DFT results

hexagonal AsTa3Te3 (space group P6_3/m, hexagonal), element: Te by r²SCAN, harmonic, at constant volume -> Cv (r2SCAN, harmonic, T = 298 K) 167.3 J/(mol K)
LaPb3 (space group Pm-3m), at 4 GPa by PET-OMAD-S (machine-learned potential) -> lowest zone-centre optic mode frequency (negative when imaginary) 61.88 cm⁻¹, mean coefficient of linear thermal expansion at T = 300 K 16.60 ppm/°C, average Grüneisen parameter at 300 K 2.154, molar heat capacity at constant pressure and 300 K 101.84 J/(mol K), third-law entropy at 298.15 K 213.16 J/(mol K) [experiment: LaPb3 (Pm-3m) at ambient pressure: linear thermal expansion coefficient 17.7 10⁻⁶/K (298 K, thermal expansion measured between 77 and 900 K)]
triclinic rubidium beryllium hydride RbBe3H7 (space group P1, triclinic) by PBEsol, harmonic -> ratio of upper to lower edge frequency of the lowest phonon band gap (PBEsol, 1 if no gap) 1.04, E_ZPE from PBEsol phonons 152.7 meV per atom, PBEsol vibrational entropy S_vib at 298 K 138 J/(mol K), harmonic lattice specific heat at 298 K computed with the PBEsol functional 132 J/(mol K)
trigonal CFLaY (space group P-3m1, trigonal) by r²SCAN+rVV10, harmonic, at constant volume -> Cv (r2SCAN, harmonic, T = 298 K) 87.6 J/(mol K)
cubic Ag-Pd compound AgPd3 (space group Pm-3m, cubic) by DFT (PBEsol) -> mean coefficient of linear thermal expansion at T = 300 K 11.27 ppm/°C, average Grüneisen parameter at 300 K 2.241, molar heat capacity at constant pressure and 300 K 100.40 J/(mol K), third-law entropy at 298.15 K 144.24 J/(mol K)
tetragonal Ti-Cu-Al compound TiCuAl (space group I4mm, tetragonal) by DFT (PBEsol) -> third-law entropy at 298.15 K 83.76 J/(mol K)
orthorhombic AuCs6SbTe (space group Imm2, orthorhombic) by r²SCAN+rVV10, harmonic -> high-to-low edge ratio of the lowest-lying vibrational band gap at the r2SCAN level (1 if no gap opens) 1.11, DFT-r2SCAN zero point energy 9.5 meV per atom, entropy of lattice vibrations at 298 K at the r2SCAN level 561.6 J/(mol K)
V3Co (space group Pm-3n) by DFT (PBEsol) -> lowest zone-centre optic mode frequency (negative when imaginary) 168.9 cm⁻¹, mean coefficient of linear thermal expansion at T = 300 K 6.917 ppm/°C, average Grüneisen parameter at 300 K 1.511, molar heat capacity at constant pressure and 300 K 93.48 J/(mol K), third-law entropy at 298.15 K 101.48 J/(mol K)
CuHgSCl (space group P2/m) by PET-MAD, harmonic, at constant volume, on a structure that the potential relaxed and DFT didn't -> constant-volume heat capacity CV at 298 K (MLIP, harmonic approximation) 94.0 J/(mol K)
rhombohedral aluminum carbide (Al4C3), at p = 5 GPa by DFT (PBEsol) -> third-law entropy at 298.15 K 84.91 J/(mol K) [experiment: Al4C3 (trigonal, R-3m) at ambient pressure: standard entropy 89 J/(mol K) (298.15 K)]
trigonal rubidium platinum carbide Rb2PtC2 (space group P-3m1, trigonal) by PBEsol, quasi-harmonic to first order, at constant pressure, with the electrons' part, if any -> constant-pressure heat capacity at 300 K calculated with PBEsol 106.0 J/(mol K)
hexagonal Sr-Ag compound Sr7Ag3 (space group P6_3mc, hexagonal) by PBEsol, quasi-harmonic to first order, at constant pressure, with the electrons' part, if any -> constant-pressure heat capacity at 300 K calculated with PBEsol 257 J/(mol K)
rhombohedral AsBInN (space group R3m, rhombohedral) by PET-OMAD-S (machine-learned potential) -> lowest zone-centre optic mode frequency (negative when imaginary) 106.8 cm⁻¹, mean coefficient of linear thermal expansion at T = 300 K 8.226 ppm/°C, α⊥c(300 K) 5.488 ppm/°C, c-axis coefficient of thermal expansion (CTE) at 300 K 13.70 ppm/°C, average Grüneisen parameter at 300 K 1.371, molar heat capacity at constant pressure and 300 K 74.96 J/(mol K)
trigonal lithium niobate (LiNbO3), at p = 16 GPa by PET-OMAD-S (machine-learned potential) -> lowest zone-centre optic mode frequency (negative when imaginary) 181.0 cm⁻¹, mean coefficient of linear thermal expansion at T = 300 K 9.977 ppm/°C, average Grüneisen parameter at 300 K 1.606, molar heat capacity at constant pressure and 300 K 90.25 J/(mol K), third-law entropy at 298.15 K 76.55 J/(mol K) [experiment: LiNbO3 (R3c) at ambient pressure: linear thermal expansion coefficient 11.1 10⁻⁶/K (polycrystal, 293 K), heat capacity 22.9 cal/(mol K) (300 K); LiNbO3 (hexagonal, R3c) at ambient pressure: standard entropy 85.4 J/(mol K) (298 K)]
CsCl-type PdSc by PET-OMAD-S (machine-learned potential) -> mean coefficient of linear thermal expansion at T = 300 K 14.55 ppm/°C, average Grüneisen parameter at 300 K 2.164, molar heat capacity at constant pressure and 300 K 49.12 J/(mol K), third-law entropy at 298.15 K 78.58 J/(mol K)
hexagonal Th-Ir-Zn compound ThIr2Zn3 (space group P6/mmm, hexagonal), element: Zn by PBEsol, harmonic -> ratio of upper to lower edge frequency of the lowest phonon band gap (PBEsol, 1 if no gap) 1.16, E_ZPE from PBEsol phonons 24.1 meV per atom, PBEsol vibrational entropy S_vib at 298 K 238.8 J/(mol K), harmonic lattice specific heat at 298 K computed with the PBEsol functional 144.0 J/(mol K), PBEsol zinc phonon band center 167 cm⁻¹, one-dimensional root mean square displacement of zinc atoms at 298 K (PBEsol) 0.083 Å
cubic Ti-Tc-Al compound TiTc2Al (space group Fm-3m, cubic) by PBEsol, quasi-harmonic to first order, at constant pressure -> constant-pressure heat capacity at 300 K calculated with PBEsol 96.0 J/(mol K)
tetragonal lanthanum ruthenium silicide LaRu2Si2 (space group I4/mmm, tetragonal) by DFT (PBEsol) -> lowest zone-centre optic mode frequency (negative when imaginary) 124.2 cm⁻¹, mean coefficient of linear thermal expansion at T = 300 K 7.029 ppm/°C, average Grüneisen parameter at 300 K 1.309, molar heat capacity at constant pressure and 300 K 113.35 J/(mol K), third-law entropy at 298.15 K 140.05 J/(mol K)
trigonal AlHSiSr (space group P3m1, trigonal) by PET-OMAD-S (machine-learned potential) -> lowest zone-centre optic mode frequency (negative when imaginary) 157.6 cm⁻¹, mean coefficient of linear thermal expansion at T = 300 K 15.64 ppm/°C, α⊥c(300 K) 6.051 ppm/°C, c-axis coefficient of thermal expansion (CTE) at 300 K 34.83 ppm/°C, average Grüneisen parameter at 300 K 1.333, molar heat capacity at constant pressure and 300 K 74.72 J/(mol K)
tetragonal calcium lanthanum technetium silicide CaLaTc4Si4 (space group P4/mmm, tetragonal) by PBEsol, harmonic, at constant volume -> harmonic lattice specific heat at 298 K computed with the PBEsol functional 222 J/(mol K)
L12 NbRh3 by PET-OMAD-S (machine-learned potential) -> lowest zone-centre optic mode frequency (negative when imaginary) 154.7 cm⁻¹, mean coefficient of linear thermal expansion at T = 300 K 8.595 ppm/°C, average Grüneisen parameter at 300 K 2.334, molar heat capacity at constant pressure and 300 K 95.80 J/(mol K), third-law entropy at 298.15 K 123.72 J/(mol K)
trigonal Li-Cu-Zn compound LiCu3Zn2 (space group P-3m1, trigonal) by PET-OMAD, quasi-harmonic to first order, at constant pressure, on a structure that the potential relaxed and DFT didn't -> constant-pressure heat capacity at 300 K from a machine-learning potential 143.4 J/(mol K)
hexagonal Ti3Al (trititanium aluminide) (space group P6_3/mmc, hexagonal), at p = 4.5 GPa by DFT (PBEsol) (remark: doubtful: the result may have an error that comes from the set-up or the analysis) -> mean coefficient of linear thermal expansion at T = 300 K 6.806 ppm/°C, α⊥c(300 K) 6.806 ppm/°C, c-axis coefficient of thermal expansion (CTE) at 300 K 6.807 ppm/°C, average Grüneisen parameter at 300 K 1.191, molar heat capacity at constant pressure and 300 K 89.48 J/(mol K), third-law entropy at 298.15 K 95.72 J/(mol K) [experiment: Ti3Al (D0_19, P63/mmc) at ambient pressure: linear thermal expansion coefficient 12 10⁻⁶/K; Ti3Al (P63/mmc) at ambient pressure: linear thermal expansion coefficient 12 10⁻⁶/K (296 to 1273 K)]
Zr3Mo2S10 (space group P312) by r²SCAN+rVV10, harmonic, at constant volume -> Cv (r2SCAN, harmonic, T = 298 K) 327 J/(mol K)
Li3BN2 (space group C2/m), temperature: 300 by self-consistent phonons (a learned potential corrected by PBEsol, on DFT's structure as the potential relaxed it when warm) -> vibrational free energy at 300 K (SCPH, PBEsol-corrected ML potential) 73.5 meV per atom, lattice vibrational contribution to the entropy at 300 K within SCPH on a PBEsol-corrected potential 84.0 J/(mol K), onset temperature of dynamic stability by SCPH using a PBEsol-corrected machine-learning potential 80 K
K2NiF4-type rubidium tetrafluorozincate (Rb2ZnF4) by PET-MAD corrected by r²SCAN, by thermodynamic integration -> ΔH_fus (DFT-corrected potential) 77.0 kJ/mol, ΔV/V on melting (DFT-corrected MLIP) 24.3 %, temperature of fusion (T_fus) 839 K [experiment: melting point 640 °C]
hexagonal scandium gold silicide ScAuSi (space group P-6m2, hexagonal), element: Au by PBEsol, harmonic, at constant volume -> harmonic lattice specific heat at 298 K computed with the PBEsol functional 68.4 J/(mol K)
orthorhombic Cu6P2S (space group Immm, orthorhombic) by PBEsol, quasi-harmonic to first order, at constant pressure, with the electrons' part, if any -> constant-pressure heat capacity at 300 K calculated with PBEsol 221.4 J/(mol K)
hexagonal potassium gold telluride KAuTe (space group P6_3/mmc, hexagonal) by r²SCAN+rVV10, harmonic -> entropy of lattice vibrations at 298 K at the r2SCAN level 146.1 J/(mol K), ω_min at cell-doubling q-points (r2SCAN, negative if imaginary) 23 cm⁻¹, highest optical phonon frequency at the Gamma point calculated with r2SCAN without LO/TO splitting 140 cm⁻¹, first moment of the normalized r2SCAN phonon density of states 92 cm⁻¹, DFT-r2SCAN zero point energy 17.0 meV per atom, high-to-low edge ratio of the lowest-lying vibrational band gap at the r2SCAN level (1 if no gap opens) 1.13
cubic Yb-Lu-Pd compound Yb3LuPd4 (space group Im-3m, cubic) by PBEsol, quasi-harmonic to first order, at constant pressure, with the electrons' part, if any -> constant-pressure heat capacity at 300 K calculated with PBEsol 209.6 J/(mol K)
half-Heusler ScNiSb (space group F-43m) by DFT (PBEsol) -> lowest zone-centre optic mode frequency (negative when imaginary) 204.6 cm⁻¹, mean coefficient of linear thermal expansion at T = 300 K 9.726 ppm/°C, average Grüneisen parameter at 300 K 1.596, molar heat capacity at constant pressure and 300 K 70.65 J/(mol K), third-law entropy at 298.15 K 89.82 J/(mol K)
cubic Ho-Tc-In compound Ho2TcIn (space group Fm-3m, cubic) by a learned potential, quasi-harmonic to first order, at constant pressure, on a structure that the potential relaxed and DFT didn't -> constant-pressure heat capacity at 300 K from a machine-learning potential 98.8 J/(mol K)